Calculated properties

formula	space group	method	remark	result	experimental value
KAlTaO3F3	I212121, No. 24	HSE	-	computed lowest direct bandgap 6.14 eV	-
C18H22CuN4O6	P-1, No. 2	r2SCAN+rVV10	-	computed lowest direct bandgap 2.45 eV	-
BaCaAg2As2	P-3m1	r2SCAN+rVV10	-	computed lowest direct bandgap 0.31 eV	-
LiTlNd2Mo4O16	C2/c, No. 15	HSE	4f levels left out	computed lowest direct bandgap 3.87 eV; computed fundamental gap including spin–orbit effects 3.81 eV; computed lowest direct energy gap with spin–orbit effects 3.86 eV	-
C11H21AlO6	P-1, No. 2	HSE	-	computed lowest direct bandgap 5.11 eV; computed fundamental gap including spin–orbit effects 5.11 eV	-
dehydrated dioptase (CuSiO3)	-	HSE	-	computed lowest direct bandgap 4.31 eV	band gap 3.52 eV (dehydrated dioptase, powder, 300 K, UV-VIS reflectance)
Ba6SrZr(BO3)6	R-3	HSE	-	computed lowest direct bandgap 5.93 eV; computed fundamental gap including spin–orbit effects 5.86 eV	-
CsCuZnSe2	Cmme, No. 67	HSE	-	computed lowest direct bandgap 3.26 eV; computed fundamental gap including spin–orbit effects 3.02 eV	-